First-principles data

Crystal	Symmetry	Case	Functional	Remark	Result	measured
SrPdTeO6	P312	(11-22) surface, ending in O over 2 O	DFT (r2SCAN)	-	filled surface states above valence top 0.77 eV; empty surface states below conduction bottom 0.85 eV; tensile surface stress averaged over directions 0.8 N/m	-
Cu11Ga3	Amm2	-	DFT (r2SCAN)	-	electrons per atom (filled shells, Cu 3d) 9.7; band centre from the Fermi level (filled shells, Cu 3d) -3.34 eV; electrons per atom (filled shells, Ga 4s) 1.3; band centre from the Fermi level (filled shells, Ga 4s) -7.32 eV; electrons per atom (filled shells, Ga 4p) 2.9; band centre from the Fermi level (filled shells, Ga 4p) -4.04 eV	-
Ag2AuGaF6	C2/m	-	DFT (r2SCAN)	-	bulk over shear modulus 3.17; longitudinal sound speed 3.35 km/s; transverse sound speed 1.58 km/s; mean sound speed 1.77 km/s; Debye temperature 219 K; minimum lattice thermal conductivity 0.62 W/(m K)	-
ZrCuGe (112)	Pnma	-	DFT (r2SCAN)	-	surface energy 1.74 J/m²	-
FeRh5Ir2	I4/mmm	-	DFT (r2SCAN)	-	mean Bader charge (Fe) 0.76 e; mean Bader charge (Rh) -0.12 e; mean Bader charge (Ir) -0.09 e	-
Rb2MoOF5	I4mm	-	r2SCAN+U	-	magnetic moment 0.11 μB per atom	-
orthorhombic CsPbBr3	Pnma	-	MS2	-	lattice constant a 8.428 Å; lattice constant b 11.765 Å; lattice constant c 8.112 Å	a = 5.874 Å (perovskite, on the paper's own axes)
Sr5Ta4O15	P-3c1	-	hybrid DFT (HSE06)	-	calculated least direct gap 4.95 eV; calculated band gap with spin-orbit coupling 4.85 eV; calculated least direct gap with spin-orbit coupling 4.87 eV	Sr5Ta4O15 (P-3m1): band gap = 4.51 eV (powder, optical absorption); Sr5Ta4O15 (hexagonal, P-3m1): band gap = 4.75 eV (powder)
MgIr4Ge6	I-42m	-	DFT (r2SCAN)	-	formation energy -0.37 eV per atom	-
TiTe	Pnma	-	DFT (PBEsol)	-	formation energy -0.74 eV per atom	-
Ca2Rh4PtSb3	P-4m2	-	DFT (r2SCAN)	-	width of hyperbolic range 0.00 eV; mean interband ε2 from 800 to 2500 nm 31	-
HfTi3P2	I4mm	(100) surface, 5.4 Å film	r2SCAN+SOC	-	work function 3.73 eV	-
La6PtS5	C2/m	-	r2SCAN+rVV10	-	permittivity at 633 nm (ε1) -3.1; permittivity at 633 nm (ε2) 3.7	-
Ag2ScInO4	P-3m1	vacant O site, 2d position (1/3, 2/3, 0.08), host decomposition products as chemical reservoirs	r2SCAN with HSE06 band edges	further charges may be stable	formation energy with Fermi level in mid gap 3.57 eV	-
LaPd3Au9	C2/m	-	DFT (r2SCAN)	-	interband ε2 (3 eV) 12; interband ε2 (5 eV) 5.6	-
SrIn2O4(100) (Pnma)/MoSe2(0001) (P63/mmc) interface	-	-	r2SCAN+rVV10	-	work of separation 0.601 J/m²; shortest distance across 2.73 Å; interface dipole 0.525 eV	-